{"formula": "CaSr2PdO5", "sg": "Immm", "xc": "r²SCAN", "V/N [Å3/atom]": 14.4}
{"formula": "La6IrO12", "sg": "R-3, rhombohedral", "case": "+3% biaxial strain in the (0001) plane", "xc": "GGA-PBEsol", "remark": "doubtful: two programs disagree under PBEsol", "median energy of optical excitations [eV]": 5.925}
{"formula": "chalcopyrite-type BeSiP2", "case": "hole carriers", "xc": "HSE06 + spin-orbit coupling", "highest power factor normalised by the relaxation time at room temperature [×10¹⁰ W/(m K² s)]": 18, "highest power factor normalised by the relaxation time at 600 K [×10¹⁰ W/(m K² s)]": 49, "highest power factor normalised by the relaxation time at 900 K [×10¹⁰ W/(m K² s)]": 86}
{"formula": "Gd3MnGaS7", "sg": "P6_3, hexagonal", "xc": "r²SCAN shifted to the HSE06 gap", "direct absorption edge (α = 1 μm⁻¹) [eV]": 2.87, "calculated onset–gap separation (E_onset − E_gap) [eV]": 0.08, "direct absorption edge (α = 10 μm⁻¹) [eV]": 3.21, "direct contribution to the absorption coefficient at 589 nm [per μm]": 0.00, "theoretical maximum power conversion efficiency of a 0.5 μm thick solar cell from direct absorption [%]": 5.9}
{"formula": "ZnTiF6", "sg": "Fm-3m", "xc": "vdW-DF2", "remark": "doubtful", "hole effective mass mh* harmonically averaged over directions [m_e]": 1.269}
{"formula": "HfSe2S", "sg": "P21/m", "case": "(001) surface, ending in 2 Se over Hf", "xc": "r²SCAN+rVV10", "Se surface-atom displacement along the outward normal, referenced to the slab center [Å]": 0.01}
{"formula": "YCr2Si2", "sg": "I4/mmm", "xc": "TM", "density of states within about 0.2 eV of the Fermi energy [states/eV per atom]": 0.447, "maximum local spin moment [Bohr magnetons]": 2.248}
{"formula": "antifluorite K2PtCl6", "xc": "r²SCAN+rVV10", "remark": "has imaginary modes; without LO-TO splitting", "highest optical phonon frequency at Γ [cm^-1]": 353, "measured": "highest zone-centre phonon = 346 cm⁻¹ (cubic, powder, Raman and INS)"}
{"formula": "MnSi4P4", "sg": "P1, triclinic", "xc": "HSE", "calculated spin-resolved band gap (one channel) [eV]": 1.73}
{"formula": "Ti2Ta2Ru", "sg": "I4/mmm, tetragonal", "case": "on the lattice of Ti2Mo2Ru", "xc": "r²SCAN", "softest optical mode frequency at q = 0 (negative if unstable) [cm^-1]": 108.5}
{"formula": "MgGaAlO4", "sg": "P4_122, tetragonal", "xc": "r²SCAN", "static dielectric constant": 8.8}
{"formula": "La2Rh4PdSb3", "sg": "P-4m2, tetragonal", "xc": "r²SCAN", "elastic stiffness C11 [GPa]": 157, "elastic stiffness C12 [GPa]": 95.3, "elastic stiffness C13 [GPa]": 123, "elastic stiffness C33 [GPa]": 163, "elastic stiffness C44 [GPa]": 41.3, "elastic stiffness C66 [GPa]": 35.2}
{"formula": "Cs5AuCl4", "sg": "C2/m, monoclinic", "xc": "HSE03", "calculated E_gap [eV]": 3.85}
{"formula": "BaCu2Se2", "sg": "I4/mmm", "xc": "r²SCAN shifted to the HSE06 gap", "n(E ⊥ c) at 589 nm": 3.02, "refractive index n in the crystallographic c direction at λ = 589 nm": 3.68}
{"formula": "Ni2PtAl", "sg": "P4/mmm", "xc": "r²SCAN", "ε2^inter(3 eV)": 12, "ε2^inter(5 eV)": 6.1}
{"formula": "CrRu2", "sg": "Pnma", "case": "(100) surface, 7.7 Å film", "xc": "TM", "remark": "doubtful: it includes the strain energy of another functional's geometry", "surface energy per unit area [J m-2]": 3.61}